DFT results

We ran rev-vdW-DF2 on ZrMo2O8 (space group P-3m1) (+2% uniaxial strain along [1-100]) (remark: doubtful) and found that its mean electron effective mass is 0.86 m_e.

When Sc2Ti2C3 (space group R-3m) is calculated with r²SCAN, the volume is 13.2 Å³/atom.

We ran r²SCAN on SrMg4Ag (space group Pmma) and found that its bulk modulus is 35 GPa.

When Pnma HfSi(001) on I41/a NbO2(101) is calculated with r²SCAN+rVV10 (remark: this method failed a lab check: work of separation), the work of separation is 2.55 J/m².

When Sr3Rh2Zn (space group R-3c) is calculated with r²SCAN, the field gradient Vzz (Zn) is -9.31 ×10²¹ V/m², the field gradient's asymmetry (Zn) is 0.00, the quadrupole coupling size (Zn) is 27.5 MHz and the highest NQR line (Zn) is 8.24 MHz.

We ran r²SCAN+rVV10 on NpInTlCl6 (space group P42nm, no. 102) and found that its distance to the next valence band of its spin is 0.25 eV.

We ran r²SCAN on L12 PtPd3 and found that its shear modulus is 61.2 GPa, its Young's modulus is 167 GPa, its Poisson ratio is 0.36, its density is 14.2 g/cm³ and its universal anisotropy index is 0.95.

We ran r²SCAN on the (100) facet of Ti8Sb (space group I4/mmm, no. 139) and found that its surface energy is 1.82 J/m2.

When Fe3Ti2Sc (space group P4/mmm, no. 123) is calculated with r²SCAN, the shear modulus is 35.7 GPa, the Young's modulus is 94.5 GPa, the Poisson ratio is 0.32, the density is 5.80 g/cm³, the hydrostatic bulk modulus is 89.2 GPa and the universal anisotropy index is 0.13.

We ran a thermal average over PBEsol's bands (fitted to HSE06's, with spin-orbit coupling) on Al3AgSb2Te2 (space group P-4m2, no. 115) and found that its holes' conductivity mass on HSE06's bands is 0.485 mₑ.

We ran MACE-MPA-0 (machine-learned potential) on ordered BeS0.5Te0.5 (space group Pmc21, no. 26) and found that its volume is 19.0 Å³/atom.

We ran r²SCAN+rVV10 on UBiTe (space group P4/nmm, no. 129) and found that its magnetisation is 0.37 T and its spin polarisation at Fermi level is 73 %. In experiments on it, the saturation moment per atom is 0.7333 μB (single crystal, along c, 2 K, VSM magnetisation against field).

We ran r²SCAN+U on FeSeO3F (space group P21/c, no. 14) and found that its bulk over shear modulus is 1.94, its longitudinal sound speed is 5.25 km/s, its transverse sound speed is 2.90 km/s, its mean sound speed is 3.23 km/s, its Debye temperature is 410 K and its minimum lattice thermal conductivity is 1.1 W/(m K).

We ran HSE06 on palladium sulfate (PdSO4) (space group P42/m, no. 84) and found that its calculated band gap is 3.59 eV.

When AsOCl (space group P21/c) is calculated with r²SCAN+rVV10 shifted to the HSE06 gap, the refractive index at 589 nm (at 15° from a) is 1.82, the refractive index at 589 nm (along b) is 1.89 and the refractive index at 589 nm (at 14° from c) is 2.32.

We ran HSE06 on a Nb dopant on a Ti site (Nb_Ti) in SnTiO3 (space group P21/m, no. 11) and found that its transition level above valence band (+1/0) is 2.20 eV, its transition level below conduction band (+1/0) is 0.88 eV, its transition level above valence band (0/-1) is 2.88 eV and its transition level below conduction band (0/-1) is 0.20 eV.

When Ni2LaCaSi4 (space group Amm2, no. 38) (at a pressure of 6 GPa) is calculated with PET-MAD-S 1.6 (machine-learned potential), the volume is 16.3 Å³/atom.

When half-Heusler PdTiGe is calculated with LDA, the hole mass (harmonic mean over directions) is 0.843 m_e.

When the (111) surface of Sr5CaO6 (space group C2/m) (ending in Sr2O2 over SrCaO2, from the bulk band edges) is calculated with r²SCAN, the surface electron affinity is 0.14 eV.

We ran CHGNet 0.3.0 (machine-learned potential) on Cu2LiKBr4 (space group I222, no. 23) and found that its volume is 28.2 Å³/atom.

We ran r²SCAN+rVV10 on ThRb2Br5Cl (space group I4mm, no. 107) and found that its energy above hull is 40 meV/atom, its cohesive energy is 3.94 eV/atom, its density is 4.30 g/cm³ and its formation energy with spin-orbit coupling is -2.082 eV/atom.

When Mn(SO4)2·2H2O (space group P-1, no. 2) is calculated with r²SCAN+U+rVV10, the magnetisation is 0.21 T.

When Nb2ScGe2 (space group P4/mbm, no. 127) is calculated with r²SCAN, the nearest neighbours (Ge–Ge) is 2.61 Å, the nearest neighbours (Nb–Ge) is 2.68 Å and the nearest neighbours (Sc–Ge) is 2.74 Å.

We ran r²SCAN on SnBa4P (space group P4/mmm, no. 123) and found that its interband ε2 (0.5 eV) is 2.4, its interband ε2 (0.75 eV) is 7.0, its interband ε2 (1 eV) is 3.7, its interband ε2 (1.25 eV) is 5.4, its interband ε2 (1.5 eV) is 7.4 and its interband ε2 (2 eV) is 7.2.

When CrCaCsCl6 (space group P312, no. 149) is calculated with r²SCAN+U+rVV10 shifted to the HSE06 gap, the refractive index at 589 nm (across c) is 1.69 and the refractive index at 589 nm (along c) is 1.68.

When the (001) facet of InNiCu2 (space group Cmcm, no. 63) (NSP calculation) is calculated with r²SCAN, the work function is 4.69 eV.

We ran Hartree-Fock on AlGa3As2Sb2 (space group R3m, no. 160) (-1% uniaxial strain parallel to [1-100]) and found that its energy relative to the unstrained cell is 1.246 meV/atom and its uniaxial stress, positive in tension is -1.394 GPa.

We ran HSE06 on S on F's site in SbO2F (space group Cc) (remark: further charges may be stable) and found that its transition level above valence band (+3/+1) is 1.50 eV, its transition level below conduction band (+3/+1) is 1.74 eV, its transition level above valence band (+1/0) is 2.72 eV, its transition level below conduction band (+1/0) is 0.51 eV, its transition level above valence band (0/-1) is 2.75 eV and its transition level below conduction band (0/-1) is 0.49 eV.

When Au2Er (space group I4/mmm, no. 139) is calculated with r²SCAN, the colour CIELAB (L*) is 80, the colour CIELAB (a*) is -7, the colour CIELAB (b*) is 17 and the colour CIELAB (C*) is 18.

When cubic BiAuCa is calculated with r²SCAN+rVV10, the formation energy is -0.79 eV/atom.

When RhNiMgO4 (space group Imma, no. 74) is calculated with r²SCAN, the mean spins with what they induce (Ni) is 1.52 μB and the mean spins with what they induce (Rh) is 0.52 μB.

When FeCeSi (space group P4/nmm, no. 129) is calculated with r²SCAN, the shear modulus is 37.3 GPa, the Young's modulus is 92.1 GPa, the Poisson ratio is 0.23, the density is 6.58 g/cm³, the hydrostatic bulk modulus is 57.6 GPa and the universal anisotropy index is 2.4.